Calculated properties

Formula; Space group; Case; Method; Bulk elastic modulus [GPa]; lab value
TaWGe4; P4/mmm, #123; -; MACE-MPA-0 (machine-learned potential); 168; -
CuSi2P3; Cmc2_1, #36; non-spin-polarized; DFT-r2SCAN; 105; -
LiRuAl2; Fm-3m; -; DFT (LDA); 139; -
LuOsBeSi2; I-4m2, #119; -; DFT-PBE; 141; -
CoCrO4; Cmcm; -; r2SCAN+U; 79; -
SrCd4; I4/mmm; -; DFT-r2SCAN; 43; -
YGaN2; P-4m2, #115; -; PET-MAD-S 1.6 (machine-learned potential); 140; -
NaLi2F3; Immm; -; DFT-PBEsol; 62; -
zinc-blende GaAs; F-43m; at 8 GPa; DFT-PBEsol; 104; GaAs (F-43m) at ambient pressure: bulk modulus = 74.8 GPa (single crystal, 300 K, from single-crystal elastic constants)
AgCuAl2; P-6m2, #187; -; DFT-PBEsol; 114; -
NaScSe2; R-3m, #166; -; PET-OMAD-S (machine-learned potential); 45; -
zinc-blende CdTe; F-43m; +3% uniaxial strain along [001]; DFT-PBEsol; 40; CdTe (zincblende, F-43m): bulk modulus = 42 GPa (powder, high-pressure XRD)